DFT results

Compound; Space group; System; observed; Functional; Linear specific heat coefficient γ [mJ/(mol K²)]
LaNi₂Ge₂; I4/mmm; -; Sommerfeld coefficient 12.4 mJ/(mol K²) (from 2.93 to 6.41 K, from the heat capacity, on a polycrystal); PBEsol+DMFT; 10.195
ZrV₂N₄; Cmcm; -; -; PBEsol+DMFT; 8.246
CaCo2Ge2; I4/mmm; -; -; PBEsol+DMFT; 6.050
RuZnGa2; P4/mmm; -; -; PBEsol+DMFT; 5.316
ordered LaZr₀.₅Ti₀.₅Si; P4̄m2; -; -; PBEsol+DMFT; 11.652
RuCoAl; Cmcm; ε_biax = +1.6% in the (001) plane, all other strains zero; -; PBEsol+DMFT; 52.86
SrNbO₃; R3̄c; -; -; PBEsol+DMFT; 4.220
SrNiGeN; P4/nmm; -; -; PBEsol+DMFT; 4.024
Pd₂Co₃Pt₂Ni; I4̄m2; -; -; PBEsol+DMFT; 222.64
VTi₂Si₂C₅; P3m1; at the lattice parameters of NbTi₂Si₂C₅; -; PBEsol+DMFT; 18.44
LaNiGa₅; P4/mmm; -; -; PBEsol+DMFT; 6.783
La₃CoAl₃Si₂(101̄0) surface; P6̄2m; slab thickness = 6.1 Å; -; PBEsol+DMFT; 19.251
TaCoNiAl; P3m1; periodic 3/3 multilayer; -; PBEsol+DMFT; 14.684
RhNiCuGa(110) surface; F4̄3m; slab thickness = 4.1 Å; -; PBEsol+DMFT; 6.904
InVSe₂; P6̄m2; sheared by +1.5% between the [0001] and [11̄00] axes; -; PBEsol+DMFT; 5.856
Ru₃Co₃Ni₂Al₄(100) surface; P2/m; slab thickness = 18.2 Å; -; PBEsol+DMFT; 53.63